Simulation summary

WSSe in R3m, rhombohedral, sheet, 1-layer-thick film by LDA -> cleavage energy 0.22 J/m2
AlB2-type NbB2 in P6/mmm, hexagonal by PBEsol -> bulk modulus 302 GPa
Mo-Ni compound Mo3Ni in Pm-3m, cubic by PBEsol -> density of states within about 0.2 eV of the Fermi level 0.808 states/eV per atom, mean Fermi velocity 5.391 10⁵ m/s, shear modulus (Hill average) 86.85 GPa, Young's modulus (Hill average) 234.7 GPa, elastic constant C11 314.4 GPa, elastic constant C12 237.8 GPa
NbMoS4 in Cm, sheet, 1 layer by PBE+D3(BJ) -> cleavage energy 0.59 J/m2
calcium magnesium nitride (CaMg2N2) in P-3m1, trigonal by r2SCAN, averaged at 300 K -> mean hole mass 1.21 mₑ
CsBiSe2O8 in P-3, trigonal by HSE06 -> computed least direct gap 4.90 eV
AuI2Cl in Cm by r2SCAN+rVV10 -> energy of formation -0.12 eV/atom
copper chromium sulfide (CuCrS2) in R3m, rhombohedral by PBE -> net moment 0.00 μB/atom
BAs in P63/mmc, hexagonal, sheet, 4-layer by LDA -> cleavage energy 0.16 J/m2
Fe-Pt-Al compound Fe3Pt2Al in Cmmm, orthorhombic by r2SCAN+rVV10 -> energy of formation -0.40 eV/atom
barium ruthenium boride (BaRu4B4) in P42/n, tetragonal by r²SCAN -> net moment 0.00 μB/atom
Ta2ReCo in Fm-3m, no spin by r²SCAN -> bulk modulus 264 GPa
K2Be2TeS4 in C2/m by r2SCAN+rVV10 -> static permittivity 14.9
lithium rhodium oxide (Li3RhO3) in P-1, triclinic by HSE06 -> computed least direct gap 3.57 eV
LiCaCo(OH)6 in R3 by r2SCAN+rVV10 -> computed least direct gap 2.71 eV
NaZnSb in P4/nmm, +2% biaxial strain in the (001) plane, other dimensions held by LDA -> density of states within about 0.2 eV of the Fermi level 0.106 states/eV per atom
hexagonal Li3P, +1% (11-20) biaxial strain by PET-MAD-S 1.6+D3(BJ) (machine-learned potential) -> energy relative to the unstrained cell 0.986 meV/atom, mean in-plane stress, positive in tension 1.097 GPa
antifluorite Li2Se in Fm-3m by PBEsol -> lowest optical phonon at the zone centre (negative if imaginary) 288.0 cm⁻¹, mean lattice thermal conductivity at 300 K 10.87 W/(m K), mean lattice thermal conductivity at 300 K with a single isotope of each element 11.87 W/(m K)
WSe2O7 in P1, triclinic by r2SCAN+rVV10 -> density 5.40 g/cm³, cohesive energy 4.70 eV/atom
zinc telluride (ZnTe) in F-43m, cubic, +1.6% (001) biaxial strain by PBEsol -> lowest optical phonon at the zone centre (negative if imaginary) 180.8 cm⁻¹
NaCl-type LaSe by PBEsol -> lattice constant a 6.020 Å, density 6.634 g/cm³, mean distance to the nearest neighbour 3.010 Å; vs lab value: a = 6.066 Å (NaCl type)
LiBO2 in P21/c, monoclinic by r2SCAN+rVV10 -> shear modulus 42 GPa, Young's modulus 105 GPa
barium indium osmium oxide (Ba2InOsO6) in Fm-3m, cubic by r²SCAN -> density 8.03 g/cm³, energy above competing phases -50 meV/atom, cohesive energy 5.39 eV/atom
SnCsClI2 in Pmmm, orthorhombic by PET-OMat-S (machine-learned potential) -> lowest optical phonon at the zone centre (negative if imaginary) -89.59 cm⁻¹
Zn4B6O13 in I-43m by r2SCAN+rVV10 -> energy of formation -2.35 eV/atom
SrMg2Pd2 in P4/nmm by r²SCAN -> density 5.21 g/cm³, energy above competing phases 65 meV/atom, cohesive energy 3.23 eV/atom, states at Fermi level 0.44 per eV per atom
cadmium zinc selenide (CdZn2Se3) in I-4m2, tetragonal by PBEsol -> computed band gap 0.85 eV
rutile NbO2 in P42/mnm, tetragonal by r²SCAN -> least plasma energy over polarisations 3.07 eV, share of sunlight that a flat surface absorbs 56 %
L12 InPt3 by PBEsol -> electron-phonon coupling constant λ 0.395, electrons' mean free path at 300 K 5.749 nm
lanthanum rhodium boride (La2Rh5B4) in Fmmm, orthorhombic by r²SCAN -> shear modulus 91 GPa, Young's modulus 234 GPa
GeC in R-3m, -1.2% uniaxial strain along [0001] by GFN1-xTB (tight binding) -> computed smallest direct gap 1.502 eV
lithium titanium oxide (Li2TiO3) in C2/m, monoclinic by HSE06 -> volume 8.8 Å³/atom; vs lab value: Li2TiO3 (C2/c): volume = 8.86 Å³/atom (diffraction)